Calculated properties

- Fm-3m TaN(100) on I23 Bi12GeO20(100): r²SCAN+rVV10 with HSE06 band edges (remark: this method failed a lab check: a barrier's change between two metals on one substrate) electron barrier 0.573 eV, hole barrier 2.80 eV
- C7H5BrO2 in P21/c: r²SCAN+rVV10 electron mass (along a) 5.8 m_e, electron mass (along b) 6.4 m_e
- NiPdCu₄ in P4/mmm: r2SCAN nearest neighbours (Ni–Cu) 2.43 Å, nearest neighbours (Cu–Cu) 2.45 Å, nearest neighbours (Pd–Cu) 2.59 Å
- yttrium monobismuthide in P6₃/mmc: r²SCAN+rVV10 states at the Fermi level 0.14 per eV per atom
- palladous bromide in C2/c, electron transport: HSE06 + SOC Seebeck coefficient at 600 K (doping 1e+18 per cm³) -639 μV/K, Seebeck coefficient at 600 K (doping 1e+19 per cm³) -441 μV/K, Seebeck coefficient at 600 K (doping 1e+20 per cm³) -252 μV/K, Seebeck coefficient at 600 K (doping 1e+21 per cm³) -107 μV/K
- Cs₃NaOs₂O₉ in P6₃/mmc: r2SCAN energy above hull 0.0 meV/atom, cohesive energy 4.54 eV/atom, density 6.14 g/cm³, formation energy with spin-orbit coupling -1.547 eV/atom
- scandium orthoniobate in C2/m: r2SCAN density 4.08 g/cm³, energy above competing phases 21 meV/atom, cohesive energy 6.96 eV/atom
- NdNiSi2 in Cmcm: r2SCAN reflectance (450 nm) 46 %, reflectance (550 nm) 48 %, reflectance (633 nm) 50 %, reflectance (650 nm) 50 %
- CeTiO₃Cl in C2/m: r²SCAN+U field gradient Vzz (Ti) 5.38 ×10²¹ V/m², field gradient's asymmetry (Ti) 0.23, quadrupole coupling size (Ti) 32.2 MHz, highest NQR line (Ti) 6.85 MHz, field gradient Vzz (Cl) 1.36 ×10²¹ V/m², field gradient's asymmetry (Cl) 0.84
- fluorite ceric oxide, Zn at an interstitial site: DD-RSH-CAM (remark: further charges may be stable) emission peak if radiative (hole capture at charge +1) 2.43 eV, emission width at 300 K (hole capture at charge +1) 0.60 eV
- non-crystalline N₅₇.₁₄Si₄₂.₈₆, Nb atom occupying a Si site, average over sites: r2SCAN (remark: the same calculation in HSE06 failed its lab check in oxides; a learned potential made the glass) transition level above valence band (+1/0) 1.40 eV, transition level above valence band (0/-1) 1.99 eV, transition level above valence band (+1/-1) 1.69 eV
- CrPaSi2O8 in I-4m2: r²SCAN+U electron density of states mass 9.4 m_e, effective density of conduction states at 300 K 7.2e+20 per cm³, distance to the next conduction band of its spin 0.38 eV, hole mass 3.3 m_e, hole density of states mass 6.1 m_e, effective density of valence states at 300 K 3.8e+20 per cm³
- SrMg₅P₄ (112̄0) surface in P3̄m1, film thickness 4.2 Å: r²SCAN+D3(BJ)-ATM surface ionization energy 4.47 eV
- KScS₂ in R3̄m, P atom occupying a S lattice site, substituted fraction x = 1/14: DD-RSH-CAM (remark: doubtful) calculated widest gap near the Fermi level 1.452 eV
- VBr3 in P-1: r²SCAN+U+rVV10 rms displacement at 298 K (V, a) 0.107 Å, rms displacement at 298 K (V, b) 0.107 Å, rms displacement at 298 K (V, c) 0.127 Å, rms displacement at 298 K (Br, a) 0.127 Å, rms displacement at 298 K (Br, b) 0.127 Å, rms displacement at 298 K (Br, c) 0.136 Å
- Mn4As3 in C2/m: r2SCAN elastic constant (C46) -0.5 GPa
- PrRhZn in Pnma: r2SCAN shear modulus 31.0 GPa, Young's modulus 83.9 GPa, Poisson ratio 0.35, density 8.46 g/cm³, hydrostatic bulk modulus 94.7 GPa, universal anisotropy index 0.53
- R3̄m PtTe(0001)/R3̄ CaPdF₆(011̄2): r²SCAN+rVV10 (remark: this method failed a lab check: work of separation) work of separation 0.34 J/m²
- Y₂Sc₂Ge₂N in I4/mmm: BEEF-vdW volume 20.1 Å³ per atom
- K₂Pa₂S₅ in Cmce: r²SCAN+rVV10 mean Bader basin volume (K) 20.8 Å³, mean Bader basin volume (Pa) 19.0 Å³, mean Bader basin volume (S) 28.2 Å³
- MgBi2O4 in C2/m, at 6 GPa: HSE06 lattice constant a 10.73 Å, lattice constant b 3.227 Å, lattice constant c 6.332 Å, density 9.022 g/cm³, mean distance to the nearest neighbour 2.122 Å, shortest distance from O to its first shell of neighbours 2.022 Å
- WRh₉Ga₂ in P4/mmm: r2SCAN reflectance (450 nm) 66 %, reflectance (550 nm) 66 %, reflectance (633 nm) 63 %, reflectance (650 nm) 64 %
- calcium metavanadate in C2/m: optB86b-vdW energy of formation -2.76 eV per atom [observed: formation enthalpy -2329 kJ/mol (298 K, Kubaschewski's thermochemical tables)]
- LuBiO₃ in Pnma, vacant O site, 8d site (0.18, 0.56, 0.67): r²SCAN with HSE06 band edges (remark: further charges may be stable) transition level above valence band (+2/0) 2.07 eV, transition level below conduction band (+2/0) 1.89 eV
- Cd₂TeSe in R3m: r²SCAN+rVV10 and r²SCAN mean longitudinal polar phonon 23 meV
- Lu₂S₂BrI in Pmm2: rVV10 (remark: without LO-TO splitting) top optical phonon 315 cm⁻¹
- NiVO₃ in P1̄: r²SCAN+U electrons per atom (filled shells, Ni 3d) 8.2, band centre from the valence band top (filled shells, Ni 3d) -3.61 eV, electrons per atom (filled shells, V 3d) 2.9, band centre from the valence band top (filled shells, V 3d) -3.60 eV, electrons per atom (filled shells, O 2p) 5.0, band centre from the valence band top (filled shells, O 2p) -4.16 eV
- AsP3 in R3m: r²SCAN+rVV10 electron density of states mass 1.2 m_e, effective density of conduction states at 300 K 3.4e+19 per cm³, distance to the next conduction band 0.82 eV, hole mass 0.52 m_e, hole density of states mass 1.5 m_e, effective density of valence states at 300 K 4.7e+19 per cm³
- ZnInAlTe₄ in I4̄: r²SCAN+rVV10 and r²SCAN largest shear thickness coupling k2 0.8 %, largest clamped film e31f 0.17 C/m², largest harvesting figure 0.29 GPa
- HfZrCTe in P-3m1: r2SCAN electrons per atom (filled shells, Hf 5d) 3.0, electrons per atom (filled shells, Zr 4d) 3.0, electrons per atom (filled shells, C 2p) 3.3, band centre from the Fermi level (filled shells, C 2p) -3.63 eV, electrons per atom (filled shells, Te 5s) 1.6, band centre from the Fermi level (filled shells, Te 5s) -12.66 eV
- Hf₂N₂S in Immm, N-on-S antisite defect: DD-RSH-CAM transition level above valence band (0/-1) 0.98 eV, transition level below conduction band (0/-1) 2.55 eV
- tribarium silicate in I4/mcm, O 1s core level: HSE06 binding energy from the valence band top 527.26 eV